DFT results

- Mg2Si (space group Fm-3m): DFT (r2SCAN) volume 21.2 A^3/atom [measured: volume = 21.22 Å³/atom (diffraction)]
- Ba₃Ge₄ (space group Cmmm): DFT (r2SCAN) minimum Ge–Ge interatomic distance 2.55 Å, d_NN(Ba–Ge) 3.28 Å
- CaSnF₆(011̄2) with a 4H SiC(101̄0) overlayer: r2SCAN+rVV10 with HSE06 band edges valence band discontinuity ΔE_v (positive if higher in SiC) 5.17 eV, conduction band discontinuity ΔE_c (positive if higher in SiC) 0.346 eV
- TiNi₅P (space group P4/mmm): DFT (r2SCAN) L* 82, a* (CIELAB colour) -1, color parameter b* 0.00, CIE 1976 a,b chroma 1
- K₂LiNbO₄ (space group P2₁/c): hybrid DFT (HSE06) calculated smallest direct band-gap energy E_g,dir 5.70 eV, density ρ 2.79 g/cm³, decomposition energy (negative if stable) 13 meV per atom
- BiInO3 (space group Pnma): DFT (r2SCAN) compression modulus 148 GPa
- Pd2CuIn (space group I4/mmm): DFT (r2SCAN) average Bader volume of Pd 17.0 Å³, average Bader volume of Cu 12.2 Å³, average Bader volume of In 14.8 Å³
- La₂SeS₂ (space group P3̄m1): r2SCAN+rVV10 in-plane (ab) hole effective mass 0.75 mₑ, m_h* along c 0.50 mₑ